First-principles data

monoclinic AgCu2TeS [#11]
functional: r2SCAN meta-GGA
hyperbolic spectral bandwidth Δ(ħω): 0.00 eV
average interband ε₂ between 800 and 2500 nm: 15

Nb2Ir3Zn [P4/mmm], on the lattice of Mn2Ir3Zn
functional: DFT (PBEsol)
electronic DOS in a window of about ±0.2 eV centered on the Fermi energy: 0.705 states/eV per atom

CaLa3Co [Pm-3m]
functional: r2SCAN meta-GGA
Ca 3d PDOS at EF (states/eV/Ca atom): 0.49
La 5d PDOS at EF (states/eV/La atom): 1.39
La 4f PDOS at EF (states/eV/La atom): 0.13
Co 3d PDOS at EF (states/eV/Co atom): 0.27

hexagonal LuAgPb(11-21) [#189], AgPb termination above Lu
functional: r2SCAN meta-GGA
work function Φ: 4.01 eV

BaPbGa4O8 [Pm], on the lattice of BaPbAl4O8
functional: r2SCAN meta-GGA
average nearest-neighbor distance: 1.909 angstrom
mean distance d_avg of the 4 nearest atoms from the Ga site: 1.831 angstrom

KCeHgCl6 [P-31c]
functional: r2SCAN+rVV10
avg. Bader vol. (K): 21.7 Å3
avg. Bader vol. (Ce): 20.1 Å3
avg. Bader vol. (Hg): 19.8 Å3
avg. Bader vol. (Cl): 35.2 Å3

Cd3ZnTe4 [P-43m], Te 3d core level, reference: NiTe2, in space group 164
functional: r2SCAN meta-GGA
binding energy relative to the valence band maximum: 572.08 eV
XPS binding energy shift: -0.54 eV
core-level shift excluding final-state screening: -1.47 eV
screening contribution to the core-level shift: 0.93 eV

Sr2EuMoO6 [P21/c]
functional: r2SCAN meta-GGA
average QTAIM charge of Sr: 1.62 e
average QTAIM charge of Eu: 1.81 e
average QTAIM charge of Mo: 2.75 e
average QTAIM charge of O: -1.30 e

monoclinic ScZr3N [#14]
functional: r2SCAN meta-GGA
zz component of the Sc electric-field-gradient tensor in its principal axis system: -1.06 ×10²¹ V/m²
asymmetry parameter of the electric field gradient at Sc: 0.94
modulus of the scandium nuclear quadrupole coupling e²Qq/h: 5.66 MHz
highest-frequency Sc NQR line: 1.10 MHz
zz component of the N electric-field-gradient tensor in its principal axis system: 0.54 ×10²¹ V/m²
asymmetry parameter of the electric field gradient at N: 0.22

monoclinic Ca3Ir2Ge4 [#12]
functional: r2SCAN meta-GGA
colour parameter L*: 72
a*: -2
color parameter b*: 1
C* (CIELAB color): 2

monoclinic Pt2GaSn [#11]
functional: r2SCAN meta-GGA
interband part of Im ε(ω) at a photon energy of 0.5 eV: 44
interband part of Im ε(ω) at a photon energy of 0.75 eV: 26
interband part of Im ε(ω) at a photon energy of 1 eV: 20
interband part of Im ε(ω) at a photon energy of 1.25 eV: 19
interband part of Im ε(ω) at a photon energy of 1.5 eV: 15
interband part of Im ε(ω) at a photon energy of 2 eV: 12

CsMnCl3·2H2O [Pcca]
functional: r2SCAN+U
elastic constant C44: 5.5 GPa
elastic constant C55: 9.5 GPa
elastic constant C66: 6.6 GPa

orthorhombic Sr3SeS2 [#71]
functional: r2SCAN+rVV10
hull distance: 7 meV atom⁻¹
cohesive energy (E_coh): 4.90 eV per atom
crystallographic density Dx: 3.97 g/cm3

triclinic Cs2Al2O(PO4)2 [#2], free holes
functional: HSE06 + SOC
remark: The holes are so heavy that they may hop rather than move in bands, which the calculation assumes
thermopower at 900 K for a doping level of 1e+18 cm⁻³: 845 μV K⁻¹
thermopower at 900 K for a doping level of 1e+19 cm⁻³: 647 μV K⁻¹
thermopower at 900 K for a doping level of 1e+20 cm⁻³: 449 μV K⁻¹
thermopower at 900 K for a doping level of 1e+21 cm⁻³: 250 μV K⁻¹

cubic GaAl3(221) [#221]
functional: r2SCAN+rVV10
surface energy per unit area: 1.02 J m⁻²

monoclinic Ca2Ir2ZnSn3 [#8]
functional: r2SCAN meta-GGA
D(EF): 0.41 per eV per atom

Ba3MgSb2O9 [P-3m1], 121Sb Mössbauer spectrum
functional: r2SCAN meta-GGA
Sb Mössbauer shift δ (w.r.t. InSb): 7.86 mm/s
signed quadrupole coupling constant (QCC) of Sb: -2.37 mm/s
zz component of the Sb electric-field-gradient tensor in its principal axis system: 5.40 ×10²¹ V/m²
asymmetry parameter of the electric field gradient at Sb: 0.00

monoclinic ZnPdGaO4 [#12], at 600 K
functional: r2SCAN meta-GGA
a-axis phonon thermal conductivity κph: 4.6 W/mK
lattice thermal conductivity along the b axis: 4.2 W/mK
κL along c: 4.2 W/mK

monoclinic Li2AgBi3Se6 [#12]
functional: r2SCAN meta-GGA
average QTAIM charge of Li: 0.91 e
average QTAIM charge of Ag: 0.41 e
average QTAIM charge of Bi: 1.16 e
average QTAIM charge of Se: -0.95 e

tetragonal LiCaUF8(112) [#82], F termination above F and F, from the bulk band edges
functional: HSE06 hybrid DFT
surface electron affinity χ: 5.51 eV

hexagonal RbCdCl3 [#194]
functional: PET-MAD-S 1.6 (machine-learned potential)
E_f: -1.75 eV per atom
measured: RbCdCl3 (Pnma): formation enthalpy -856.3 kJ/mol (by solution calorimetry)

Sr2ZnI6 [Pc]
functional: r2SCAN meta-GGA
E_f: -1.52 eV per atom

monoclinic CaNiGe2O6 [#15]
functional: HSE06 hybrid DFT
maximum absolute site-projected moment within Ni spheres: 1.73 μB
measured: ordered moment 2.09 μB (for Ni, 1.4 K, neutron powder diffraction)

orthorhombic Ra2CdAs2 [#36]
functional: r2SCAN+rVV10 shifted to the HSE06 gap
n (E ∥ a, λ = 589 nm): 3.88
refractive index at 589 nm for light polarized along b: 3.54
n (E ∥ c, λ = 589 nm): 3.66